First-principles data

## RbSrIrCl6 in #149
HSE06 hybrid DFT results
calculated least direct gap: 3.78 eV
calculated band gap with spin-orbit coupling: 3.58 eV
calculated least direct gap with spin-orbit coupling: 3.58 eV

## Mg2GeS3 in P-3m1
HSE06+D3 results
calculated least direct gap: 1.35 eV
density: 3.43 g/cm³
energy above competing phases: 74 meV/atom

## Rb2As3 in #69
HSE06 hybrid DFT results
calculated least direct gap: 0.94 eV
calculated band gap with spin-orbit coupling: 0.93 eV

## Cs4Hg2PbSn in #38
r2SCAN meta-GGA results
calculated least direct gap: 0.57 eV
calculated band gap with spin-orbit coupling: 0.55 eV

## Ag2HF3 in #2
HSE06 hybrid DFT results
calculated least direct gap: 2.92 eV
calculated band gap with spin-orbit coupling: 2.37 eV
calculated least direct gap with spin-orbit coupling: 2.81 eV

## Sc2SnTe4 in #12
HSE06 hybrid DFT results
calculated least direct gap: 0.99 eV
calculated band gap with spin-orbit coupling: 0.27 eV
calculated least direct gap with spin-orbit coupling: 0.91 eV

## NaLiMnCl4 in #74
HSE06 hybrid DFT results
calculated least direct gap: 5.28 eV

## Rb2SrPuO6 in #225
HSE06 hybrid DFT results
calculated least direct gap: 2.53 eV
calculated band gap with spin-orbit coupling: 2.13 eV
calculated least direct gap with spin-orbit coupling: 2.14 eV

## NaCaBi in #189
HSE06 hybrid DFT results
calculated least direct gap: 0.74 eV
calculated band gap with spin-orbit coupling: 0.27 eV
calculated least direct gap with spin-orbit coupling: 0.27 eV

## BiSe2 (bismuth diselenide) in #12
HSE06 hybrid DFT results
calculated least direct gap: 1.08 eV
calculated band gap with spin-orbit coupling: 0.45 eV
calculated least direct gap with spin-orbit coupling: 0.45 eV

## K2CeI4Cl2 in #12
r²SCAN+rVV10 results
calculated least direct gap: 0.84 eV
calculated band gap with spin-orbit coupling: 0.78 eV

## K3Sm2YSe6 in #12
r²SCAN+rVV10 results
remark: 4f levels left out
calculated least direct gap: 2.65 eV

## Ca2HfSnO6 in #14
HSE06 hybrid DFT results
calculated least direct gap: 6.20 eV
calculated band gap with spin-orbit coupling: 6.10 eV
calculated least direct gap with spin-orbit coupling: 6.19 eV

## Rb2Er2PaTe6 in #12
HSE06 hybrid DFT results
remark: 4f levels left out
calculated least direct gap: 2.22 eV

## NaCaLuF6 in #44
HSEsol results
calculated least direct gap: 9.04 eV
calculated band gap with spin-orbit coupling: 8.94 eV
density: 5.09 g/cm³
energy above competing phases: 15 meV/atom

## MgAgAs-type ErPdSb
r2SCAN meta-GGA results
remark: 4f levels left out
calculated least direct gap: 1.09 eV
calculated band gap with spin-orbit coupling: 0.21 eV
calculated least direct gap with spin-orbit coupling: 1.01 eV
measured: band gap = 0.28 eV (polycrystal, Arrhenius slope of high-temperature resistivity)